| Compound | Symmetry | System | Method | Remark | Theoretical bandgap energy [eV] | lab value |
|---|---|---|---|---|---|---|
| intermetallic Ba$_{2}$CeMg$_{2}$Bi$_{4}$ | C2/m | - | r2SCAN+rVV10 | - | 0.00 | - |
| MgGa2SnO6 | P-3m1 | - | SOGGA11 | - | 1.11 | - |
| lead tantalum oxide PbTa$_{4}$O$_{11}$ | P2/c | - | r2SCANh | - | 4.35 | PbTa4O11 (R3): band gap 3.8 eV (powder) |
| sodium copper beryllium oxide Na$_{2}$CuBe$_{2}$O$_{4}$ | C2/m | - | HSE06 hybrid DFT | - | 3.73 | - |
| strontium magnesium tantalum oxide Sr$_{2}$MgTaO$_{6}$ | Fm$\bar{3}$m | - | r2SCAN meta-GGA | - | 0.00 | - |
| NaMgAsO$_{4}$ | I$\bar{4}$ | - | HSE12s | - | 6.17 | - |
| Li$_{2}$HfTeO$_{6}$ | R3 | - | HSE06 hybrid DFT | - | 5.11 | band gap 3.98 eV (powder) |
| C$_{8}$H$_{12}$N$_{6}$O$_{4}$ | P2$_{1}$/c | - | r2SCAN+rVV10 | - | 5.34 | - |
| C4H12Cl4FeN | Pma2 | - | HSE06 hybrid DFT | - | 3.79 | - |
| Re2SiO6 | P-31m | - | HSE06 hybrid DFT | - | 1.05 | - |
| CsRbAuAs | Ama2 | - | HSE06 hybrid DFT | - | 1.69 | - |
| TaCo3 | P63/mmc | (0001) surface, 10.3 Å film | HSE03 | - | 0.00 | - |
| rubidium gold fluoride Rb$_{3}$AuF$_{7}$ | P4/mbm | - | r2SCAN meta-GGA | - | 0.83 | - |
| zirconium gallium antimonide Zr$_{2}$GaSb$_{3}$ | P$\bar{4}$m2 | sheared by +3.6% between the [100] and [001] axes | BLYP | - | 0.00 | - |
| calcium tin oxide Ca$_{6}$Sn$_{2}$O | Fm$\bar{3}$m | - | HSE06 hybrid DFT | - | 0.67 | - |
| barium silver scandium sulfide BaAgScS$_{3}$ | Cmcm | - | HSE06 hybrid DFT | - | 2.17 | - |
| CdZnSeTe | Pmm2 | - | HSE06 hybrid DFT | - | 1.45 | - |
| CsRbAsH | Cm | - | HSE06 hybrid DFT | - | 1.68 | - |
| HgF2 | Fm-3m | - | optB88-vdW | - | 1.24 | - |
| CsSbTeO$_{6}$ | Imma | - | HSE06 hybrid DFT | - | 2.62 | - |
| silver beryllium tin selenide Ag$_{2}$BeSnSe$_{4}$ | I$\bar{4}$ | - | HSE06 hybrid DFT | - | 1.46 | - |
| CaAgF6 | C2/m | - | HSE06 hybrid DFT | - | 1.98 | - |
| Sr$_{3}$GeS | Pm$\bar{3}$m | - | CAM-B3LYP | - | 2.06 | - |
| intermetallic Ni$_{2}$Zn$_{2}$Ga | P$\bar{3}$m1 | - | r2SCAN meta-GGA | - | 0.00 | - |
| magnesium telluride (MgTe) | R$\bar{3}$m | -2% uniaxial strain parallel to [11$\bar{2}$0] | DSH | - | 3.39 | unstrained MgTe (phase not stated): band gap 3.49 eV |
| K3MnO3 | P21/c | - | HSE06 hybrid DFT | - | 3.16 | - |
| SiAsS | P-1 | - | HSE06 with spin-orbit coupling | - | 1.94 | - |
| neodymium oxysulphide (Nd$_{2}$O$_{2}$S) | P$\bar{3}$m1 | - | HSE06 hybrid DFT | 4f levels left out | 3.93 | band gap 4.28 eV (optical band gap) |
| C6H17Cl2N3O5Pt | P-1 | - | r2SCAN+rVV10 | - | 2.94 | - |
| scandium zinc aluminum oxide ScZn$_{3}$AlO$_{6}$ | R3m | - | HSE06 hybrid DFT | - | 3.87 | - |
| CdB12H12 | Cc | - | HSE06 hybrid DFT | - | 4.62 | - |
| niobium manganese arsenide Nb$_{6}$MnAs$_{2}$ | P$\bar{6}$2m | - | r2SCAN meta-GGA | - | 0.00 | - |